| crystal | space group | case | experiment | theory | remark | result |
|---|---|---|---|---|---|---|
| GaScIn2N4 | Cmmm | - | - | revPBE0 | - | theoretical minimum direct band gap 2.589 eV |
| SnBr2 | Pnma | +3% uniaxial deformation along [001] | unstrained SnBr2 (Pnma): band gap = 3.4 eV | DFT (LDA) | - | theoretical minimum direct band gap 2.277 eV |
| C12H8O4S4 | C2221 | -2.4% biaxial strain in the (001) plane | - | sX-LDA | - | theoretical minimum direct band gap 2.004 eV |
| AlSbO4 | Cmcm | - | - | SCAN0 | - | theoretical minimum direct band gap 4.311 eV |
| BaSnTeO6 | P-6c2 | on the lattice of BaGeTeO6 | - | evGW0@r2SCAN | - | theoretical minimum direct band gap 6.438 eV |
| LiGaSi2O6 | C2/c | (001) surface, 7.4 Å film | - | hybrid DFT (HSE06) | - | theoretical minimum direct band gap 3.908 eV |
| C4H9N7 | P2_1/m | - | - | HSE06+D3(BJ) | - | theoretical minimum direct band gap 6.734 eV |
| Mg4CdTe5 | R3m | - | - | r2SCAN+SOC | - | theoretical minimum direct band gap 1.979 eV |
| H6SeSBr2 | R3m | under biaxial strain of +1% in the (0001) plane, other dimensions fixed | - | r2SCAN+D3(BJ) | doubtful: it relaxed to a cell whose proportions differ from the given one's by over 8% | theoretical minimum direct band gap 4.703 eV |
| ScAlN2 | Pca2_1 | - | - | DFT-PBEsol | - | theoretical minimum direct band gap 1.450 eV |
| MgInGaO4 | R3m | (0001) in-plane biaxial strain of -2% | - | MGGAC | - | theoretical minimum direct band gap 3.304 eV |
| NbVO5 | P4/nmm | - | - | HSE12 | - | theoretical minimum direct band gap 3.478 eV |
| Cu4ZnCdSn2S8 | C2 | -1% biaxial strain in the (001) plane | - | hybrid DFT (HSE06) | - | theoretical minimum direct band gap 1.396 eV; strain energy 1.700 meV/atom; mean biaxial stress (tension positive) -1.265 GPa |
| In6P5As | C2 | (1 0 0) surface plane, 6.3-Å-thick slab | - | hybrid DFT (HSE06) | - | theoretical minimum direct band gap 1.150 eV |
| tetragonal HfO2 | - | - | HfO2 (monoclinic, P21/c): smallest direct gap = 5.61 eV (powder, 300 K, diffuse reflectance) | N12-SX | - | theoretical minimum direct band gap 6.707 eV |
| BaBiS2F | P4/nmm | (1 0 0) surface plane, 10.3-Å-thick slab | - | DFT (LDA) | doubtful: the gap is so narrow that the bands may be crossed or inverted | theoretical minimum direct band gap 0.349 eV |
| PbMgSnTe3 | Imm2 | - | - | HISS | - | theoretical minimum direct band gap 1.287 eV |
| Al3P2As | P3m1 | +1.5% uniaxial deformation along [1-100] | - | TASK | - | theoretical minimum direct band gap 3.488 eV |
| CdZnSnO4 | Pmma | -1% uniaxial strain along [001] | - | HSE06@PBE | - | theoretical minimum direct band gap 2.130 eV |
| Rb2PdF3Cl | Amm2 | - | - | ωB97X | - | theoretical minimum direct band gap 9.017 eV |
| Ag2ZnSiS4 | Pc | ε = +3% along [010], all other strain components zero | unstrained Ag2ZnSiS4 (monoclinic, Pc): band gap = 3.28 eV (direct) | SCAN0 | - | theoretical minimum direct band gap 3.902 eV |
| Ba5BiAsO2 | Cm | - | - | PBE0 | - | theoretical minimum direct band gap 2.349 eV |
| Na2LaBiTeS3 | Pm | +0.5% uniaxial strain along [001] | - | evGW@r2SCAN | - | theoretical minimum direct band gap 3.304 eV |
| Pb5CdSeTe5 | P3m1 | - | - | HSE03 | - | theoretical minimum direct band gap 1.123 eV |